Computed values

As measured, NaF (Fm-3m) has a shear modulus of 31 GPa (rocksalt), a Young's modulus of 76 GPa, a C11 of 96.3 GPa (300 K) and a C12 of 24.2 GPa (cubic, single crystal, 298 K).
Task: estimate the GGA-PBEsol result for rock-salt NaF (space group Fm-3m).
Answer: orientationally averaged effective hole mass (harmonic average) 2.335 mₑ, Hill shear modulus 32.03 GPa, Hill Young's modulus E_H 79.06 GPa, elastic stiffness c11 105.0 GPa and elastic stiffness c12 21.86 GPa

When ScCu (Pm-3m) is measured, the volume is 17.26 Å³/atom (diffraction).
Task: estimate the r²SCAN result for B2 ScCu (space group No. 221).
Answer: atomic volume 16.9 Å3/atom

In the lab, BaO (Fm-3m) shows an exciton binding energy of 56 meV.
Q: What does the Bethe-Salpeter equation (on r2SCAN's bands) give for BaO (space group No. 194) (gap: G0W0)?
A: The BSE binding energy of the lowest singlet exciton is 0.383 eV, the energy of the first bright exciton relative to the lowest singlet exciton is 322 meV, the E(first non-dark singlet) − E(S_1) is 322 meV and the singlet–triplet energy gap ΔE_ST is 36.2 meV.

Task: estimate the r²SCAN result for BaZnO2 (space group No. 122).
Answer: total (electronic + ionic) dielectric constant 17.4